Simulation summary

Compound & Space group & Theory & MLIP-relaxed volume (no DFT relaxation) [Å³/atom] & MLIP formation energy (MLIP-relaxed structure, no DFT relaxation) [eV atom⁻¹] & Machine-learned force field energy above the hull of competing phases (MLFF-optimised geometry, not optimised by DFT) [meV atom⁻¹] & experimental value \\
\hline
orthorhombic AlAsO4 & Cmmm, no. 65 & a learned potential, on a structure that the potential relaxed and DFT didn't & 8.78 & -2.338 & -93 & AlAsO4 (P3121): volume = 13.66 Å³/atom (diffraction), formation enthalpy = -1431.1 kJ/mol (298.15 K) \\